First-principles data

Measurements on MgSiO3 (phase not stated) find a formation enthalpy of -369.89 kcal/mol (298.15 K). At the DFT-PBE level, MgSiO3 in R-3c shows a formation energy of -2.54 eV atom⁻¹.
Measurements on USi (ζ, orthorhombic, Pnma) find a density of 10.4 g/cm³. At the DFT (r2SCAN) level, USi in Cmcm (no spin) shows a theoretical density of 11.91 g/cc, an atomisation energy per atom of 5.14 eV atom⁻¹ and a density of states at the Fermi level of 2.014 per eV per atom.
At the HSEsol level, O3-NaScO2 in R-3m (at 4 GPa) shows a calculated band gap Eg of 5.80 eV.
According to hybrid DFT (HSE06), a 2D sheet of GaTe (biaxial in-plane strain ε = +0.75%) has a calculated band gap Eg of 2.19 eV.
At the DFT (r2SCAN) level, BaIrPH in P4/nmm shows a formation energy of -0.85 eV atom⁻¹.
According to PBE+rVV10L, B2 ScCd has a volume of 21.9 Å^3/atom.
According to DFT-PBEsol, ScAs in Fm-3m (lattice fixed to that of ScSb) has an average nearest-neighbor distance ⟨dNN⟩ of 2.901 Å and a mean As-site bond distance (CN = 6) of 2.901 Å.
According to DFT (r2SCAN), Ba2AgTeO6 in I4/m has a net magnetic moment μ of 0.00 μB/atom.
At the DFT (r2SCAN) level, GdNi2Si in Cmcm (remark: the magnetic order is undecided) shows a net magnetic moment μ of 1.83 μB/atom.
In experiments on Nd2O3 (P321), the volume is 15.35 Å³/atom (diffraction). According to DFT (r2SCAN), monoclinic Nd2O3 has a volume of 15.8 Å^3/atom.
At the hybrid DFT (HSE06) level, NaAgF2 in P63/mmc shows a calculated band gap Eg of 3.48 eV.
At the DFT-PBEsol level, B2NAs in P-4m2 (+1.5% uniaxial strain parallel to [110]) shows a frequency of the lowest Γ-point optical mode (negative values denote imaginary frequencies) of 303.9 1/cm.
At the DFT (r2SCAN) level, BaGeN2 in Cmce shows a formation energy of -0.69 eV atom⁻¹.
According to DD-RSH-CAM, with the vacuum from r2SCAN+rVV10, a (0001) slab of Rb3Ag3As2 in R-3m has a surface IP (DD-RSH-CAM) of 2.93 eV and a surface electron affinity χ calculated with DD-RSH-CAM of 0.68 eV.
According to DFT (r2SCAN), Eu2SiO4 in Fddd has a bulk modulus B0 of 97 GPa.
According to DFT-PBE, Pb2BiTaO6 in Fm-3m has a calculated minimum vertical band gap of 1.051 eV.
According to r2SCAN+rVV10, LiBeN in P63mc has a bulk modulus B0 of 119 GPa.
Experimentally, ThAl3 (P63/mmc) has a formation enthalpy of -26.7 kcal/mol (298 K). According to DFT (r2SCAN), ThAl3 in P63/mmc has a formation energy of -0.43 eV atom⁻¹.
According to revTPSS, In2O3 in Pbcn (+6.75% shear strain between [010] and [100]) (remark: doubtful) has a mh* (harmonic average over directions) of 2.523 mₑ.
At the GFN1-xTB (tight binding) level, tetragonal PtS (-2.25% uniaxial strain parallel to [001]) (remark: doubtful: it relaxed to a cell whose proportions differ from the given one's by over 8%) shows an E_strained − E_unstrained of 2.401 meV per atom and a uniaxial normal stress (compression negative) of -1.873 GPa.
At the DFT-PBEsol level, Ti2CrN3 in C2/m shows a net magnetic moment μ of 0.21 μB/atom.
According to DFT (r2SCAN), TlHf5N4 in R-3m has a net magnetic moment μ of 0.00 μB/atom.
According to DFT (r2SCAN), CoPd2S4 in Fd-3m has a theoretical density of 5.58 g/cc, a ΔE vs. competing phases of 111 meV per atom, an atomisation energy per atom of 3.89 eV atom⁻¹ and a density of states at the Fermi level of 0.41 per eV per atom.
When ZnAl2S4 (Fd-3m) is measured, the volume is 17.88 Å³/atom (diffraction). According to MACE-MPA-0+D3(BJ) (machine-learned potential), ZnAl2S4 in R3m has a volume of 19.1 Å^3/atom.